Simulation summary

| Crystal | Space group | System | Functional | Result | experimental value |
|---|---|---|---|---|---|
| Cr2CoRh9 | No. 123 | - | r²SCAN | N_3d(EF) of Cr in states/(eV·Cr atom) 0.75; N_3d(EF) of Co in states/(eV·Co atom) 0.84; N_4d(EF) of Rh in states/(eV·Rh atom) 0.80 | - |
| Na3GaSe3 | No. 14 | - | r²SCAN+rVV10 | convex hull distance ΔE_hull 0.0 meV/atom; cohesive energy per atom 3.22 eV atom⁻¹; ρ_calc 3.59 g/cm^3 | - |
| orthorhombic strontium stannate | No. 62 | at 300 K | r²SCAN | phonon frequency below which 50% of the heat is carried 68 cm⁻¹; phonon frequency below which 90% of the heat is carried 295 cm⁻¹ | - |
| cadmium germanium phosphide | No. 115 | - | PBEsol | lowest q = 0 optical phonon frequency ν_opt (minus sign if imaginary) 61.59 cm⁻¹; lattice thermal conductivity at room temperature, averaged over x, y and z 18.34 W/m-K; 300 K lattice thermal conductivity (LTC) transverse to the c axis 20.65 W/m-K; c-axis lattice thermal conductivity at room temperature 13.72 W/m-K; mean κ_lat of the monoisotopic crystal at room temperature 19.99 W/m-K | CdGeP2 (I-42d): thermal conductivity 11 W/(m K) (300 K), thermal conductivity 0.11 W/(cm K), or 11 W/(m K) (polycrystal, 298.2 K, n-type, stoichiometric); CdGeP2 (chalcopyrite, I-42d): thermal conductivity 11 W/(m K) (300 K) |